Calculated properties

compound & symmetry & system & experiment & theory & remark & result \\
\hline
(100) spinel magnesium scandium selenide surface & - & outermost layer half a plane of Mg, subsurface 2 Se, from the bulk band edges & - & DFT (r2SCAN) & - & surface ionization potential 5.86 eV \\
(100) Mg2HfO4 surface & C2/m & t_film = 21.1 Å & - & DFT (LDA) & - & surface ionization potential 6.45 eV \\
(210) ordered In0.75Al0.25Sb surface & P-43m & outermost layer Sb, subsurface InAl, from the bulk band edges & - & hybrid DFT (HSE06) & - & surface ionization potential 4.60 eV \\
(100) K2PtSb2 surface & Cmcm & t_film = 13.8 Å & - & HISS & - & surface ionization potential 3.59 eV \\
Cu3PSe4 & Pmn21 & (100) surface, ending in Cu2Se2 over CuPSe2, from the bulk band edges & - & hybrid DFT (HSE06) & - & surface ionization potential 5.98 eV \\
(101) Cs3ReO4 surface & I-42m & - & - & r²SCAN+rVV10 & - & surface ionization potential 1.99 eV \\
(001) Sr3ScAlN4 surface & Pnna & - & - & r²SCAN+rVV10 & - & surface ionization potential 2.65 eV \\
(010) Ba3AlO4F surface & Pnma & outermost layer Ba, subsurface O, from the bulk band edges & - & hybrid DFT (HSE06) & - & surface ionization potential 4.06 eV \\
LiHSO4 & P21/c & (010) surface, ending in LiO over O, from the bulk band edges & - & r²SCAN+rVV10 & - & surface ionization potential 7.86 eV \\
CuInHfS3 & Cmcm & (010) surface & - & DFT (r2SCAN) & - & surface ionization potential 4.58 eV \\
(10-2) Mg3Se2S surface & C2 & - & - & r²SCAN+rVV10 & - & surface ionization potential 6.39 eV \\
Y2O2Se (yttrium oxyselenide) & P-3m1 & (01-11) facet & - & DFT (r2SCAN) & - & surface ionization potential 4.92 eV \\
(101) CuMg2InS4 surface & I-42m & outermost layer half a plane of Cu, subsurface S, from the bulk band edges & - & hybrid DFT (HSE06) & - & surface ionization potential 6.26 eV \\
SnSSe & C2/c & isolated sheet, number of layers: 2 & - & HISS & - & surface ionization potential 7.17 eV \\
(11-20) 4H-carborundum surface & P63mc & outermost layer SiC, subsurface SiC, from the bulk band edges & SiC (cubic, F-43m): surface ionisation energy 7 eV (photoemission threshold) & hybrid DFT (HSE06) & - & surface ionization potential 6.43 eV \\
gamma′-gallium monoselenide & - & isolated sheet, 1-layer slab & GaSe (P-6m2): surface ionisation energy 5.4 eV (ultraviolet photoemission in ultrahigh vacuum) & HSE06+D3 & - & surface ionization potential 6.29 eV \\
(010) antipolar orthorhombic zirconium oxide surface & - & t_film = 15.1 Å & - & hybrid DFT (HSE06) & - & surface ionization potential 8.12 eV \\
(110) ordered Sr0.8Ca0.2O surface & I4/m & outermost layer SrO, subsurface SrO and CaO, from the bulk band edges & - & DFT (r2SCAN) & - & surface ionization potential 3.74 eV \\
Li3SbS3 & Pna21 & (100) surface, ending in S over Li, from the bulk band edges & - & hybrid DFT (HSE06) & - & surface ionization potential 6.08 eV \\
(110) SrAuBi surface & F-43m & t_film = 7.5 Å & - & BEEF-vdW & - & surface ionization potential 4.04 eV \\
(010) SrFe3(P2O7)2 surface & P21/c & outermost layer O (out of FeO2), subsurface O, P, O, FeO (out of FeO2) and O, from the bulk band edges & - & r²SCAN+U & - & surface ionization potential 7.26 eV \\
(100) c-titanium disulphide surface & - & - & - & DFT (r2SCAN) & - & surface ionization potential 6.04 eV \\
Bi2Sb4SeTe8 & - & neutral selenium-on-antimony antisite (site 3 of 4) in a sheet, 30 atoms per supercell & - & HISS & doubtful & ionization potential 5.42 eV \\
(11-1) Cs3NaPt2(CN)8·3H2O surface & C2/c & outermost layer N, subsurface N and C, from the bulk band edges & - & hybrid DFT (HSE06) & - & surface ionization potential 6.28 eV \\